First-principles data

HSE run on V2Pd8NiRu in C2/m, +0.8% uniaxial strain parallel to [010] finished: cell volume per atom = 13.9 Å³/atom
r2SCAN+D3(BJ) run on Nb2SnMoSe8 in Pmm2 finished: cell volume per atom = 22.9 Å³/atom
r²SCAN run on LaCu2Ga8 in I4/mmm finished: cell volume per atom = 17.8 Å³/atom
HSE run on FeAu2Rh in I-4m2, under 4 GPa finished: cell volume per atom = 15.1 Å³/atom
r²SCAN run on NaLi3V4O12 in C2 finished: cell volume per atom = 12.4 Å³/atom
PET-OMat-S+D3(BJ) (machine-learned potential) run on Bi4S4I3Cl in Cm finished: cell volume per atom = 31.2 Å³/atom
r²SCAN run on LaMg4Zn2 in P42/mnm finished: cell volume per atom = 22.5 Å³/atom
GGA-PBEsol run on Rb3NbO4 in I-42m finished: cell volume per atom = 23.9 Å³/atom
r2SCAN+rVV10 run on Bi14Te13S8 in R3 finished: cell volume per atom = 31.6 Å³/atom
GGA-PBEsol run on Pd4InSi in Pnma finished: cell volume per atom = 15.3 Å³/atom
r²SCAN run on Mg3GaO in Pm-3m finished: cell volume per atom = 15.2 Å³/atom
MACE-MPA-0 (machine-learned potential) run on rock-salt GaTe finished: cell volume per atom = 26.0 Å³/atom [lab value: GaTe (C2/m): volume = 29.94 Å³/atom (diffraction)]